Crystal & Symmetry & Method & Remark & Result & measured \\
\hline
Co2MnGe & Fm-3m & HSE06 & - & spin moment per Co atom 1.69 Bohr magnetons; spin moment per Mn atom 3.87 Bohr magnetons & ordered moment 0.93 μB (for Co, XMCD), ordered moment 3.25 μB (for Mn, XMCD) \\
Cu2CoSnS4 & I-42m & HSE06+D3 & D3 may have made this false & spin moment per Co atom 2.47 Bohr magnetons & - \\